DFT results

Task: estimate the r2SCAN+rVV10 with HSE06 band edges result for R-3m Bi2GeTe4(0001) on P21/m PbTi3O7(001).
Answer: valence-band offset (film minus the substrate) 1.79 eV

Measurements on Tl10Hg3Cl16 (I4/m) find a volume of 29.49 Å³/atom (diffraction).
Task: estimate the r2SCAN+rVV10 result for Tl10Hg3Cl16 (I4/m).
Answer: average volume per atom 28 Å3/atom

Q: What does r2SCAN give for BaY7Mo8F48 (barium yttrium molybdenum fluoride) (R-3) (remark: the magnetic order is undecided)?
A: The site magnetic moment (max.) is 1.71 μB, the magnetization is 0.11 T, the absolute spin polarisation at the Fermi level is 100 % and the min(E_non-FM) − E_FM is -1 meV per magnetic atom.

Task: estimate the r2SCAN result for intermetallic TaNbMoFe (F-43m).
Answer: reflectivity for light of wavelength 450 nm 60 %, reflectivity for light of wavelength 550 nm 66 %, reflectivity for light of wavelength 633 nm 67 % and reflectivity for light of wavelength 650 nm 65 %

Task: estimate the r2SCAN result for Ba2Mn2As2O (C2/m).
Answer: elastic constant C44 30.8 GPa, elastic constant C55 36.2 GPa, elastic constant C66 34.2 GPa, elastic constant C15 -1.7 GPa, elastic constant C25 11.9 GPa and elastic constant C35 -2.0 GPa

Q: What does r2SCAN give for intermetallic SrNiSn4 (Cmcm)?
A: The width of the photon-energy range with hyperbolic dispersion is 0.00 eV and the mean ε2 over 800–2500 nm (interband only, no Drude term) is 54.

Q: What does LDA give for Sn9Si (tin silicide) (R3m)?
A: The density of electronic states g(E) within roughly 0.2 eV on either side of the Fermi level is 0.040 states/eV per atom, the Hill shear modulus is 29.29 GPa, the Hill Young's modulus E_H is 73.16 GPa, the elastic tensor component C11 is 91.02 GPa, the elastic tensor component C12 is 30.61 GPa and the elastic tensor component C13 is 23.74 GPa.

Q: What does PBEsol give for Ta3Ir5 (Amm2) (at 6 GPa)?
A: The lowest optical phonon frequency at Γ (imaginary shown as negative) is 90.91 cm^-1.

Task: estimate the HSE06 result for InPS4 (I-4).
Answer: E_f -0.5 eV per atom

Task: estimate the HSE06 result for the aluminum 2p3/2 core state in chalcopyrite copper aluminum ditelluride.
Answer: BE relative to the VBM 73.60 eV

Q: What does r2SCAN give for Zn5Se4S (R3m)?
A: The mass-specific isochoric heat capacity at 298 K is 0.347 J/(g K).

Task: estimate the a dielectric-dependent hybrid + spin-orbit coupling result for β-Ga2O3/β-Al1.5Ga0.5O3 on β-Al0.5Ga1.5O3(001) (remark: this method failed a lab check: barrier for holes).
Answer: valence-band offset (first layer minus the second layer) 0.286 eV